| Formula | Symmetry | System | measured | Method | Result |
|---|---|---|---|---|---|
| 2H-aluminum nitride (AlN) | - | pressure: 15 GPa | AlN (P63mc) at ambient pressure: linear thermal expansion coefficient = 4.6 10⁻⁶/K (ceramic, 98% AlN), heat capacity = 30.6 J/(mol K) (ceramic); AlN (hexagonal, P63mc) at ambient pressure: linear thermal expansion coefficient = 5.3 10⁻⁶/K (in the basal plane), linear thermal expansion coefficient = 4.2 10⁻⁶/K (along c) | PET-OMAD-S (machine-learned potential) | frequency of the lowest Γ-point optical mode (negative values denote imaginary frequencies) 217.6 cm⁻¹; average linear CTE at 300 K 1.347 ppm/K; linear thermal expansion coefficient perpendicular to the c axis at 300 K 2.222 ppm/K; linear thermal expansion coefficient parallel to the c axis at 300 K -0.405 ppm/K; Grüneisen parameter at 300 K 0.419; constant-pressure heat capacity at 300 K 28.84 J/(mol K) |
| Li2O | Fm-3m | - | standard entropy = 38 J/(mol K) (cubic), highest zone-centre phonon = 520 cm⁻¹ (antifluorite, powder, Raman spectroscopy) | r2SCAN, harmonic | harmonic vibrational entropy at 298 K from r2SCAN 35.7 J/(mol K); minimum r2SCAN phonon frequency at cell-doubling zone-boundary points (negative if imaginary) 247 cm⁻¹; largest vibrational wavenumber at the Brillouin-zone centre (r2SCAN, LO shift omitted) 546 cm⁻¹; average phonon frequency (r2SCAN) 445 cm⁻¹; E_ZPE (r2SCAN) 82.8 meV/atom; most negative vibrational frequency with the r2SCAN meta-GGA (0 if all frequencies are real) 0 cm⁻¹ |
| potassium lithium telluride KLiTe | No. 129 | - | - | r2SCAN+rVV10, quasi-harmonic to first order, at constant pressure, with the electrons' part, if any | Cp(300 K) from r2SCAN 72.9 J/(mol K) |
| Hf-Au-Al compound HfAuAl | No. 62 | - | - | a learned potential, quasi-harmonic to first order, at constant pressure, on a structure that the potential relaxed and DFT didn't | heat capacity at constant pressure at 300 K by a learned potential 71.1 J/(mol K) |
| gadolinium manganese nickel boride GdMnNiB6 | No. 44 | - | - | PBEsol, quasi-harmonic to first order, at constant pressure, with the electrons' part, if any | molar heat capacity Cp at 300 K using the PBEsol functional 152.1 J/(mol K) |
| KLu2F7 | Cmmm | - | - | PBEsol, harmonic | edge ratio ν_high/ν_low of the lowest-frequency vibrational band gap calculated with PBEsol (1 if no gap opens) 1; ZPE (PBEsol) 43.5 meV/atom; PBEsol vibrational entropy S_vib at 298 K 277 J/(mol K); isochoric heat capacity at T = 298 K from harmonic lattice dynamics (DFT-PBEsol) 220 J/(mol K) |
| nickel titanium sulfide NiTi3S6 | No. 148 | - | Ni0.3333TiS2 (alloy): band gap = 0 eV (a metal, no gap), Sommerfeld coefficient = 10 mJ/(mol K²) | PBEsol+DMFT at 600 K with a fixed double counting, paramagnetic | energy gap from paramagnetic DMFT 0.0 eV; DMFT mass enhancement 1/Z 1.5; γ per formula unit (DMFT) 13.8 mJ/(mol K²); max. local √⟨m_z²⟩ (DMFT) 1.50 μ_B; DMFT long-time local moment along one axis in the paramagnetic state, maximum over sites 0.3 μ_B |
| hafnium molybdenum gallium hydride Hf3Mo2Ga3H | No. 193 | - | - | PBEsol, quasi-harmonic to first order, at constant pressure, with the electrons' part, if any | molar heat capacity Cp at 300 K using the PBEsol functional 209.7 J/(mol K) |
| Mg3SiTe | No. 160 | temperature: 300 | - | PET-MAD, anharmonic (SCPH), at 300 K, on a structure that the potential relaxed and DFT didn't | MLIP-based SCPH volume V at T = 300 K 26.84 Å³/atom; S_vib (300 K, SCPH, MLIP) 150.0 J/(mol K) |
| CaCN2 | R-3m | - | heat capacity = 83.2 J/(mol K) (F5_1, 298 K), standard entropy = 81.6 J/(mol K) (F5_1, 298 K) | DFT (PBEsol) | frequency of the lowest Γ-point optical mode (negative values denote imaginary frequencies) 249.2 cm⁻¹; linear thermal expansion coefficient perpendicular to the c axis at 300 K 13.51 ppm/K; constant-pressure heat capacity at 300 K 68.92 J/(mol K); S(298.15 K) 71.56 J/(mol K) |
| Au (gold) | No. 225 | - | linear thermal expansion coefficient = 14.2 10⁻⁶/K (at STP), Grüneisen parameter = 2.95 (fcc, 298 K), heat capacity = 25.4 J/(mol K) (bulk), standard entropy = 11.4 cal/(mol K) (298 K, third-law calorimetry) | DFT-LDA | average linear CTE at 300 K 13.45 ppm/K; Grüneisen parameter at 300 K 3.183; constant-pressure heat capacity at 300 K 25.61 J/(mol K); S(298.15 K) 47.11 J/(mol K) |
| sodium thallium sulfide NaTlS2 | No. 140 | element: Na | - | PBEsol, harmonic, at constant volume | isochoric heat capacity at T = 298 K from harmonic lattice dynamics (DFT-PBEsol) 94.8 J/(mol K) |
| Cr2O3 (chromium(III) oxide) | No. 167 | - | standard entropy = 81.2 J/(mol K) (hexagonal, 298 K) | PBEsol, harmonic | edge ratio ν_high/ν_low of the lowest-frequency vibrational band gap calculated with PBEsol (1 if no gap opens) 1.1; ZPE (PBEsol) 75.5 meV/atom; PBEsol vibrational entropy S_vib at 298 K 72.5 J/(mol K) |
| Ho-Al compound HoAl | No. 57 | - | melting point = 1115 °C, or 1388 K (incongruent (peritectic decomposition)) | PET-OMat corrected by r2SCAN, by thermodynamic integration | Tm 1474 K; heat of fusion by a potential corrected by DFT 35.8 kJ/mol; relative volume change upon melting from a DFT-corrected interatomic potential 5.0 % |
| Cu3Ni | P-6m2 | - | - | DFT (PBEsol) | S(298.15 K) 121.08 J/(mol K) |
| potassium rhodium oxide KRhO3 | No. 221 | double counting: following, kelvin: 600 | - | PBEsol+DMFT at 600 K | smaller of the magnetic-ion shares of the valence and conduction band edge states in DMFT, taken as 0 when no gap exists or a wide band sets it 0.0 %; electronic heat capacity coefficient by DMFT 29.5 mJ/(mol K²) |
| beryllium nickel fluoride BeNiF6 | No. 148 | - | - | r2SCAN, harmonic, at constant volume | harmonic heat capacity CV at 298 K (r2SCAN) 153.6 J/(mol K) |
| B3N2P | No. 119 | - | - | PET-OMAD-S (machine-learned potential) | frequency of the lowest Γ-point optical mode (negative values denote imaginary frequencies) 358.1 cm⁻¹; average linear CTE at 300 K 3.045 ppm/K; linear thermal expansion coefficient perpendicular to the c axis at 300 K 6.131 ppm/K; linear thermal expansion coefficient parallel to the c axis at 300 K -3.126 ppm/K; Grüneisen parameter at 300 K 0.950; constant-pressure heat capacity at 300 K 68.88 J/(mol K) |
| c-silicon (Si) | - | pressure: 2 GPa | Si (Fd-3m) at ambient pressure: Grüneisen parameter = 0.44 (298 K, heat capacity taken from Debye model, expansion and bulk modulus), standard entropy = 18.7 J/(mol K) (298.2 K, heat capacity integration); Si (cubic, Fd-3m) at ambient pressure: heat capacity = 19.7 J/(mol K) (300 K) | DFT (PBE) | Grüneisen parameter at 300 K 0.399; constant-pressure heat capacity at 300 K 19.89 J/(mol K); S(298.15 K) 19.32 J/(mol K) |
| magnesium copper arsenide MgCuAs | No. 63 | - | - | PET-MAD, harmonic (on a structure that the potential relaxed and DFT didn't) | upper-to-lower edge frequency ratio of the lowest phonon band gap (machine-learning potential, 1 if no gap) 1.19; EZP (ML potential) 29.4 meV/atom; vibrational entropy at 298 K from a machine-learning potential 104.4 J/(mol K); MLIP harmonic CV(298 K) 70.8 J/(mol K) |
| sodium cadmium antimonide NaCdSb | No. 62 | temperature: 600 | - | self-consistent phonons (a learned potential corrected by r2SCAN, on DFT's structure as the potential relaxed it when warm) | minimum static SCPH frequency in the supercell at 600 K with a machine-learned potential corrected to r2SCAN 24 cm⁻¹; static frequency of the softest cell-doubling mode at 600 K (SCPH, r2SCAN-corrected potential) 24 cm⁻¹; static frequency of the lowest Γ-point optical phonon at 600 K from SCPH with an r2SCAN-corrected potential 39 cm⁻¹; degree of anharmonicity at 600 K (SCPH, machine-learned potential corrected to r2SCAN) 0.42; SCPH phonon free energy at 600 K using a machine-learned potential corrected to r2SCAN -230.6 meV/atom; SCPH vibrational entropy S_vib at 600 K (r2SCAN-corrected potential) 185.7 J/(mol K) |
| ordered ScSb0.5P0.5 | No. 123 | - | - | DFT (PBEsol) | average linear CTE at 300 K 12.84 ppm/K; Grüneisen parameter at 300 K 1.804; constant-pressure heat capacity at 300 K 47.48 J/(mol K); S(298.15 K) 61.08 J/(mol K) |
| ordered Sr0.5Ca0.5PbTe2 | No. 123 | - | - | r2SCAN, quasi-harmonic to first order, at constant pressure | Cp(300 K) from r2SCAN 102.4 J/(mol K) |
| lithium zinc molybdenum nitride Li2ZnMo2N4 | No. 166 | - | - | r2SCAN, harmonic, at constant volume | harmonic heat capacity CV at 298 K (r2SCAN) 153.0 J/(mol K) |
| zirconium niobium gallium carbide ZrNbGaC | No. 187 | - | - | PBEsol, harmonic | edge ratio ν_high/ν_low of the lowest-frequency vibrational band gap calculated with PBEsol (1 if no gap opens) 1.97; ZPE (PBEsol) 53.4 meV/atom; PBEsol vibrational entropy S_vib at 298 K 99.6 J/(mol K) |
| defect chalcopyrite CdGa2Se4 | I-4 | - | linear thermal expansion coefficient = 14 10⁻⁶/K (along a, 300 to 873 K) | PET-OMAD-S (machine-learned potential) | frequency of the lowest Γ-point optical mode (negative values denote imaginary frequencies) 63.38 cm⁻¹; average linear CTE at 300 K 9.127 ppm/K; Grüneisen parameter at 300 K 0.615; constant-pressure heat capacity at 300 K 166.88 J/(mol K); S(298.15 K) 268.87 J/(mol K) |
| lithium rhodium silicide Li2RhSi3 | No. 194 | element: Si | - | a learned potential, harmonic, on a structure that the potential relaxed and DFT didn't | upper-to-lower edge frequency ratio of the lowest phonon band gap (machine-learning potential, 1 if no gap) 1.07; EZP (ML potential) 49.0 meV/atom; vibrational entropy at 298 K from a machine-learning potential 135.0 J/(mol K); average vibrational frequency of Si from a machine-learning potential 281 cm⁻¹; rms displacement of Si along one axis at 298 K from a machine-learned potential 0.078 Å |
| Sr4SnW2O12 | R-3 | - | - | a learned potential, harmonic, on a structure that the potential relaxed and DFT didn't | upper-to-lower edge frequency ratio of the lowest phonon band gap (machine-learning potential, 1 if no gap) 1.18; EZP (ML potential) 62.3 meV/atom; vibrational entropy at 298 K from a machine-learning potential 431 J/(mol K) |
| rutile zinc fluoride (ZnF2) | No. 136 | - | melting point = 872 °C (tetragonal) | PET-MAD corrected by r2SCAN, by thermodynamic integration | Tm 1140 K; heat of fusion by a potential corrected by DFT 41.4 kJ/mol; relative volume change upon melting from a DFT-corrected interatomic potential 17.0 % |
| chalcopyrite CuInS2 | I-42d | - | - | PET-OMAD-S (machine-learned potential) | frequency of the lowest Γ-point optical mode (negative values denote imaginary frequencies) 65.13 cm⁻¹; average linear CTE at 300 K 5.513 ppm/K; Grüneisen parameter at 300 K 0.653; constant-pressure heat capacity at 300 K 92.04 J/(mol K); S(298.15 K) 136.60 J/(mol K) |
| ordered ZnTe0.5Se0.5 | No. 115 | - | - | DFT (PBEsol) | average linear CTE at 300 K 7.802 ppm/K; Grüneisen parameter at 300 K 0.849; constant-pressure heat capacity at 300 K 48.04 J/(mol K); S(298.15 K) 77.50 J/(mol K) |
| KLiWO4 (lithium potassium tungstate) | No. 9 | element: O | - | a learned potential, harmonic, at constant volume, on a structure that the potential relaxed and DFT didn't | MLIP harmonic CV(298 K) 132.3 J/(mol K) |